Compound & Space group & Case & Theory & Remark & Result & experiment \\
\hline
orthorhombic CsLi$_{2}$As & #59 & - & LDA & - & theoretical lowest direct band-gap energy E$_{dir}$ 0.779 eV & - \\
rhombohedral ZnIn$_{4}$P$_{4}$S & #160 & (11$\bar{2}$0)-oriented surface, film thickness 8.2 Å & SCAN+rVV10 & - & theoretical lowest direct band-gap energy E$_{dir}$ 1.554 eV & - \\
tetragonal LiHg$_{2}$InSe$_{2}$S$_{2}$ & #81 & biaxial ε$_{∥}$ = +2%, (001) plane & PBEsol & - & theoretical lowest direct band-gap energy E$_{dir}$ 0.558 eV & - \\
orthorhombic Cu$_{2}$HgSnSe$_{2}$S$_{2}$ & #42 & biaxial ε$_{∥}$ = +1.6%, (001) plane & PBEsol & doubtful: the gap is so narrow that the bands may be crossed or inverted & theoretical lowest direct band-gap energy E$_{dir}$ 0.031 eV & - \\
rhombohedral TlBiSTe & #160 & - & PBEsol & - & theoretical lowest direct band-gap energy E$_{dir}$ 0.277 eV & - \\
Pb5ZnSe2Te4 & P3m1 & - & r²SCAN0 & - & theoretical lowest direct band-gap energy E$_{dir}$ 2.232 eV & - \\
BeZnTe2 & P-4m2 & +1.6% uniaxial strain along [110] & r2SCAN & - & theoretical lowest direct band-gap energy E$_{dir}$ 2.406 eV & - \\
monoclinic BiAs$_{2}$InSe$_{2}$Te$_{4}$ & #6 & - & HSE06 & - & theoretical lowest direct band-gap energy E$_{dir}$ 0.602 eV & - \\
BaHAt & P4/nmm & (100) surface, 14.2 Å film & HSEsol & - & theoretical lowest direct band-gap energy E$_{dir}$ 3.586 eV & - \\
rhombohedral Sc$_{2}$YAl$_{2}$N$_{5}$ & #160 & - & GW (G0W0@r²SCAN) & - & theoretical lowest direct band-gap energy E$_{dir}$ 2.108 eV & - \\
monoclinic ordered Ga$_{0.5}$Al$_{0.5}$BP$_{2}$ & #6 & - & HSE06 & - & theoretical lowest direct band-gap energy E$_{dir}$ 1.384 eV & - \\
CsCdCoH6 & P312 & - & DD-r²SCANH & - & theoretical lowest direct band-gap energy E$_{dir}$ 4.804 eV & - \\
rock-salt radium oxide & - & - & N12-SX & - & theoretical lowest direct band-gap energy E$_{dir}$ 3.188 eV & - \\
rhombohedral Na$_{2}$LiRhCl$_{6}$ & #146 & - & PBEsol+SOC & - & theoretical lowest direct band-gap energy E$_{dir}$ 1.879 eV & - \\
monoclinic Ag$_{2}$SiSe$_{3}$ & #14 & under uniaxial strain of -3.6% in the [010] direction & r²SCAN50 & - & theoretical lowest direct band-gap energy E$_{dir}$ 4.492 eV & - \\
cubic ordered Ge$_{2.5}$Si$_{0.5}$N$_{4}$ & #216 & biaxial ε$_{∥}$ = -0.75%, (111) plane & HSE06 & - & theoretical lowest direct band-gap energy E$_{dir}$ 3.318 eV & - \\
tetragonal Ti$_{3}$Pt$_{4}$Bi$_{4}$ & #121 & +2% biaxial strain in (100), no Poisson relaxation & LDA & - & theoretical lowest direct band-gap energy E$_{dir}$ 0.738 eV & - \\
tetragonal KAg$_{2}$VO$_{4}$ & #121 & - & AM05 & - & theoretical lowest direct band-gap energy E$_{dir}$ 1.273 eV & - \\
CdI2-type hafnium diselenide & - & pressure: 2 GPa & SCAN+rVV10 & - & theoretical lowest direct band-gap energy E$_{dir}$ 1.575 eV & HfSe2 (1T, P-3m1) at ambient pressure: smallest direct gap = 2.02 eV (reflectivity) \\
AgVF6 & C2/m & +2% uniaxial strain along [010], other dimensions held & HSE06 & - & theoretical lowest direct band-gap energy E$_{dir}$ 2.148 eV & - \\
CaSnO3 & R-3 & (11-20) surface, 5.5 Å film & r²SCAN+rVV10 & - & theoretical lowest direct band-gap energy E$_{dir}$ 2.873 eV & - \\
BaMgPH & P63mc & -3% biaxial strain in the (0001) plane & HSE06 & - & theoretical lowest direct band-gap energy E$_{dir}$ 2.256 eV; energy relative to the unstrained structure 14.23 meV/atom; direction-averaged in-plane stress σ$_{ip}$ (positive for tension) -3.438 GPa & - \\
monoclinic ordered Ga$_{0.25}$Al$_{0.75}$N & #12 & -1.5% biaxial strain in (001), no Poisson relaxation & MGGAC & - & theoretical lowest direct band-gap energy E$_{dir}$ 5.199 eV & Ga0.25Al0.75N (alloy, wurtzite, P63mc): band gap = 5.25 eV (film, 300 K, deep-UV photoluminescence) \\
tetragonal Lu$_{2}$CrO$_{6}$ & #121 & under +3% shear between [110] and [001] & PBEsol & - & theoretical lowest direct band-gap energy E$_{dir}$ 2.403 eV & - \\
tetragonal ordered CuIn$_{0.5}$Al$_{0.5}$S$_{2}$ & #121 & - & HSE06 & - & theoretical lowest direct band-gap energy E$_{dir}$ 1.793 eV; directional harmonic mean hole mass ⟨1/m$_{h}$*⟩⁻¹ 0.544 mₑ & - \\
TeO2 & Fdd2 & - & HSEsol+SOC & - & theoretical lowest direct band-gap energy E$_{dir}$ 4.964 eV & TeO2 (alpha-TeO2 (paratellurite), P41212): smallest direct gap = 3.79 eV (powder, diffuse reflectance spectroscopy) \\
tetragonal CsRbGeCl$_{4}$ & #107 & under uniaxial strain of +2% in the [110] direction, other dimensions fixed & r2SCAN & - & theoretical lowest direct band-gap energy E$_{dir}$ 1.816 eV & - \\
Ba3SrZn3H14 & P31m & - & HSE12s & - & theoretical lowest direct band-gap energy E$_{dir}$ 2.864 eV & - \\
Na2TiO3 & C2/c & - & HSE06 & - & theoretical lowest direct band-gap energy E$_{dir}$ 5.558 eV & - \\
trigonal RbLiSiF$_{6}$ & #149 & - & PBEsol & - & theoretical lowest direct band-gap energy E$_{dir}$ 7.263 eV & - \\
In2GaAl2Sb5 & I-4m2 & - & MS0 & - & theoretical lowest direct band-gap energy E$_{dir}$ 0.540 eV & - \\
orthorhombic ordered Ba$_{0.5}$Ca$_{1.5}$Ge & #26 & (010)-oriented surface, film thickness 9.0 Å & HSE06 & - & theoretical lowest direct band-gap energy E$_{dir}$ 0.524 eV & - \\